Calculated properties

1. NaP4N7 (space group C2/c): DFT-r2SCAN computed least direct gap 4.88 eV
2. AgNiPd3Se4 (space group P2_1): DFT-r2SCAN magnetic moment 0.00 μB per atom
3. SnAs3 (space group Pmm2): WC density of states within about 0.4 eV of the Fermi level 0.393 states/eV per atom
4. HfIr2Ga (space group I4/mmm), -2.4% biaxial strain in the (001) plane: PET-OMat-S (machine-learned potential) energy relative to the unstrained cell 16.31 meV/atom, mean in-plane stress, positive in tension -7.116 GPa
5. Y2AgC (space group P2_1/m): DFT-r2SCAN formation energy -0.33 eV per atom
6. RbAuO2 (space group Cmcm): DFT-PBEsol volume 21.5 Å³ per atom; vs lab value: volume = 20.89 Å³/atom (diffraction)
7. ZrWSi (space group P4/nmm): DFT-r2SCAN density 9.76 g/cm³, cohesive energy 6.69 eV/atom, states at Fermi level 0.591 per eV per atom
8. Hf6CO2 (space group P-31m): DFT-r2SCAN bulk modulus 179 GPa
9. Ba8PdPtAu2 (space group P2/m): DFT-r2SCAN elastic constant (C46) 1.7 GPa
10. K4NaCuO2Se (space group P4/mmm): r2SCAN+rVV10 electron mass (in the ab plane) 0.78 m_e, electron mass (along c) 0.46 m_e
11. BaScHg2Al2 (space group P-3m1): DFT-r2SCAN lowest optical phonon at the zone centre (negative if imaginary) 60.35 cm⁻¹
12. BiVF6 (space group Fm-3m): DFT-PBEsol magnetic moment 0.25 μB per atom
13. LaPdTl (space group P-62m): PBEsol + spin-orbit coupling phonon energy below which half of the resistivity at 77 K lies 8.6 meV
14. Li2Pt3Ge (space group P4_332): DFT-r2SCAN bulk modulus 135 GPa
15. Ni6In2C (space group P4/mmm): DFT-r2SCAN magnetisation 0.11 T, spin polarisation at Fermi level -22 %
16. Bi2FeTiO6 (space group C2/c): r2SCAN+U Curie Weiss temperature -9.8 K